Crystal & Space group & experimental value & Functional & Result \\
\hline
β-bismuth tetratitanate & - & - & r2SCAN+rVV10 & formation energy per atom -2.81 eV atom⁻¹ \\
L21 AlCo₂Ti & - & ordered moment 0.35 μB (for Co) & revPBE & spin moment at the Co site 0.65 μ_B \\
orthorhombic Ga₃PdY & Pnma & - & r2SCAN meta-GGA & ⟨q_Bader⟩(Y) 1.61 e; ⟨q_Bader⟩(Pd) -1.09 e; ⟨q_Bader⟩(Ga) -0.17 e \\
bixbyite titanium(III) oxide & - & Ti2O3 (R-3c): volume 10.44 Å³/atom (diffraction) & r2SCAN+U & average volume per atom 11.1 Å3/atom \\